Calculated properties

Rb2Al2P2O [C2/m, no. 12] was studied in hybrid DFT (HSE06), where its calculated E_g^dir equals 2.95 eV and its bandgap calculated with spin–orbit coupling (SOC) equals 2.88 eV.
Within r2SCAN+U, Li2V18O39 [C2/m] is found to have a magnetisation μ_0M of 0.24 T and a DOS spin polarization at E_F of 100 %.
Within hybrid DFT (HSE06), CaH4O2Br2 [C2/m, no. 12] is found to have a calculated direct gap E_g,dir of 6.235 eV.
Within DFT (r2SCAN), TaVW2 [F-43m] is found to have a real permittivity ε′ at 633 nm of 2.9 and an Im(ε) at 633 nm of 21.
N-type carriers in Zn2Sn2As3N [C2, no. 5] was studied in r2SCAN + SOC (remark: The undoped crystal's own electrons and holes change the coefficient by 10 μV/K or more up to 10¹⁸ per cm³ at 300 K, up to 10¹⁹ at 600 K and up to 10¹⁹ at 900 K, and the second set's often at heavier doping and lower temperature too. Those values hang on the gap, and on giving electrons and holes the same relaxation time. r2SCAN usually makes a gap too narrow. HSE06 gives these bands a gap of 0.27 eV), where its max. power factor/τ (T = 300 K) equals 2.2 ×10¹⁰ W/(m K² s), its max. power factor/τ (T = 600 K) equals 7.9 ×10¹⁰ W/(m K² s) and its max. power factor/τ (T = 900 K) equals 16 ×10¹⁰ W/(m K² s).
GdOs2Si2 [I4/mmm, no. 139] was studied in DFT (r2SCAN), where its d(log moment)/d(log volume) equals 0.04 and its B equals 171 GPa.
Within r2SCAN on a learned potential's paths, strontium diffusion via vacancies in Sr3P6O6N8 [P-3, no. 147] (ion charge: 2, path: the easiest) is found to have a migration energy of 2.41 eV.
Within DFT (r2SCAN), MgZnSeS [P3m1, no. 156] is found to have a Zn NQCC (absolute value) of 0.432 MHz, a position of the highest-frequency peak in the zinc NQR spectrum of 0.130 MHz, a selenium electric field gradient (V_zz) of 12.1 ×10²¹ V/m², a Se quadrupolar asymmetry parameter η_Q of 0.00, a sulfur electric field gradient (V_zz) of -5.24 ×10²¹ V/m² and a S quadrupolar asymmetry parameter η_Q of 0.00.
Within PET-OMAD-S (machine-learned potential), MoP [P-6m2] (remark: without LO-TO splitting) is found to have a highest-frequency Γ mode without LO–TO splitting of 401 cm-1. When it is measured, the highest zone-centre phonon is 409 cm⁻¹ (single crystal, Raman at room temperature).
LaPt3As [I4mm, no. 107] was studied in DFT (r2SCAN), where its electronic density of states N(E_F) with SO coupling equals 0.45 per eV per atom.
Within hybrid DFT (HSE06), the hydrogen-antimony pair (H_{i}–Sb_{Si}) in zinc-blende SiGe (modeled as an ordered alloy) (remark: Sb_Si–H_i(0) can rearrange into a lower defect; Sb_Si–H_i can rearrange into a lower defect) is found to have a total magnetic moment in charge state 0 of 0 μ_B.
Ca3SbP [Pmma, no. 51] was studied in hybrid DFT (HSE06), where its calculated E_g^dir equals 0.11 eV, its bandgap calculated with spin–orbit coupling (SOC) equals 0.09 eV and its calculated minimum vertical band gap in the presence of SOC equals 0.09 eV.
Li(NH3)I [Cmc21, no. 36] was studied in r2SCAN+rVV10, where its lithium electric field gradient (V_zz) equals -0.23 ×10²¹ V/m², its Li quadrupolar asymmetry parameter η_Q equals 0.00, its Li NQCC (absolute value) equals 0.223 MHz, its position of the highest-frequency peak in the lithium NQR spectrum equals 0.111 MHz, its nitrogen electric field gradient (V_zz) equals -7.26 ×10²¹ V/m² and its N quadrupolar asymmetry parameter η_Q equals 0.02.
Electrons in Hg2SnSiAs4 [I-4] was studied in r2SCAN + SOC (remark: The undoped crystal's own electrons and holes change the coefficient by 10 μV/K or more up to 10¹⁸ per cm³ at 300 K, up to 10¹⁸ at 600 K and up to 10¹⁹ at 900 K, and the second set's often at heavier doping and lower temperature too. Those values hang on the gap, and on giving electrons and holes the same relaxation time. r2SCAN usually makes a gap too narrow), where its absolute Seebeck coefficient S(T = 900 K) at doping level N = 1e+18 cm⁻³ equals -43 μV K⁻¹ and its absolute Seebeck coefficient S(T = 900 K) at doping level N = 1e+19 cm⁻³ equals -74 μV K⁻¹.
C [Fd-3m, no. 227] (-1.2% uniaxial deformation along [111]) was studied in DFT-LDA, where its lowest zone-center optical phonon frequency (negative if imaginary) equals 1324 cm-1, its average high-frequency dielectric constant equals 5.753, its orientationally averaged refractive index in the long-wavelength limit equals 2.398 and its n_e − n_o equals -0.026. As measured, unstrained C (diamond, Fd-3m) has an electronic permittivity of 5.7 and a refractive index of 2.4 (visible). As measured, unstrained C (graphite, P63/mmc) has a size of the birefringence of 0.5 (single crystal).
Within r2SCAN with independent particles and HSE06's gap, SrGa2O4 [P21/c, no. 14] (gap: HSE06, wavelength: 589, thickness: 500) is found to have a polarization-dependent absorption edge shift of 0.07 eV, a linear absorption coefficient at a wavelength of 589 nm of 0.00 per μm, a photovoltaic efficiency limit for an absorber thickness of 500 nm of 0.0 %, an electronic contribution to the relative permittivity at the independent-particle level of 3.01 and an Abbe's number of 44.0.